First-principles data

When orthorhombic Ag<sub>5</sub>CrCl<sub>8</sub> (Cmmm) is calculated with r2SCAN+U, the atomic volume is 24 Å3/atom. When RbCl2F (Cm) is calculated with DFT (PBEsol), the atomic volume is 31 Å3/atom. We ran r2SCAN+D3(BJ) on C16H11ClO (P1) (+2.25% uniaxial strain along [010]) and found that its atomic volume is 10 Å3/atom. Experiment gives unstrained C16H11ClO (P1) a volume of 10.22 Å³/atom (100 K, diffraction). We ran r2SCAN meta-GGA on Ca2SnRuO6 (P2_1/c) and found that its atomic volume is 12 Å3/atom. When monoclinic CuMoS<sub>2</sub> (P2<sub>1</sub>/m) is calculated with r2SCAN+rVV10, the atomic volume is 16 Å3/atom. When tetragonal YFe<sub>4</sub>Ni<sub>8</sub> (I4/mmm) is calculated with r2SCAN meta-GGA, the atomic volume is 12 Å3/atom. When orthorhombic Cs<sub>2</sub>NiCrS<sub>4</sub> (Fddd) is calculated with r2SCAN+rVV10, the atomic volume is 27 Å3/atom. When trigonal CaMg<sub>2</sub>Bi<sub>2</sub> (P-3m1) is calculated with DFT (PBE), the atomic volume is 31 Å3/atom. As measured, it has a volume of 29.76 Å³/atom (diffraction). We ran DFT (PBEsol) on B11 TiAg (P4/nmm) (+2.4% uniaxial strain along [110]) and found that its atomic volume is 17 Å3/atom. In experiments on unstrained TiAg (P4/mmm), the volume is 17.17 Å³/atom (diffraction). We ran r2SCAN meta-GGA on monoclinic Ba<sub>3</sub>Ag<sub>2</sub>Sb<sub>4</sub> (C2/m) and found that its atomic volume is 34 Å3/atom. When hexagonal GaZr<sub>4</sub>N<sub>3</sub> (P6<sub>3</sub>/mmc) is calculated with r2SCAN meta-GGA, the atomic volume is 14 Å3/atom. We ran r2SCAN meta-GGA on orthorhombic YMg<sub>2</sub>In<sub>3</sub> (Immm) and found that its atomic volume is 25 Å3/atom.